Calculated properties

formula, symmetry, case, method, result, experiment
BaSn₂Bi, "Cmcm, No. 63", -, r²SCAN+rVV10, "plasma energy 3.47 eV; vF,rms 7.07 ×10⁵ m/s; ρ0λ product 30.5 ×10⁻¹⁶ Ω m²; ωp,min 2.37 eV; maximum plasma energy ħω_p 4.66 eV; ρλ product along the best axis 18.3 ×10⁻¹⁶ Ω m²", -
YbCuGa3, C2/m, "(10-2) surface, ending in YbCuGa3 over YbCuGa3", r²SCAN, surface energy 1.13 J/m^2, -
F-43m InSb(110) on C2/c SrGa4O7(001), -, -, r²SCAN+rVV10 with HSE06 band edges, valence band lineup (film measured from the substrate) 2.81 eV; conduction band lineup (film measured from the substrate) -1.47 eV, -
MnRhVSe₄, "P1, No. 1", -, r²SCAN, C24 -5.5 GPa; C25 -4.2 GPa; C26 0.1 GPa; C34 -0.6 GPa; C35 -3.1 GPa; C36 -1.3 GPa, -
film of RuB₂ on GaN(0001̄), -, -, r²SCAN, specific interface energy γi 2.11 J/m^2, -
Sb2OS2, C2/m, -, r²SCAN+rVV10, monolayer EA 3.35 eV; layer thickness between outermost atomic planes 3.14 Å; interlayer d-spacing of the bulk 5.37 Å; shortest interatomic distance between layers 3.53 Å, -
Tb₃SnB(310), "Pm3̄m, No. 221", -, r²SCAN, electron work function 3.02 eV, -
ordered Sr₀.₅Ca₀.₅O(110), "P4/mmm, No. 123", 22.3 Å film, rigid-ion Morse (force field), surface energy 0.61 J/m^2, -
Cu2Mg3O5, C2/m, start: r²SCAN, spin-polarised G0W0 from r²SCAN (with r²SCAN+U's spin-orbit coupling added), "QP gap Eg (G0W0/r2SCAN, with spin-orbit interaction) 3.14 eV; energy separation between spin-up and spin-down conduction band minima from single-shot GW on r2SCAN with SOC 0.00 eV; r2SCAN+G0W0+SOC separation between the conduction band edge and the lowest unoccupied d state 0.00 eV", -
CuAu-I ordered In₀.₅Ga₀.₅As, "P4̄m2, No. 115", hole carriers, HSE06 + spin-orbit coupling, "S (300 K, doping 1e+18 cm⁻³) 369 μV/K; S (300 K, doping 1e+19 cm⁻³) 213 μV/K; S (300 K, doping 1e+20 cm⁻³) 97 μV/K; S (300 K, doping 1e+21 cm⁻³) 35 μV/K", -
C₆H₆BrN, "P2₁/m, No. 11", at 1.5 GPa, HSE06+D3(BJ), average volume per atom 10.0 A^3/atom, "C6H6BrN (P21/m) at ambient pressure: volume 11.43 Å³/atom (120 K, diffraction)"
Li₂UGeSe₄, "P2/m, No. 10", -, r²SCAN, maximum spin moment within an atomic sphere 2.00 Bohr magnetons, -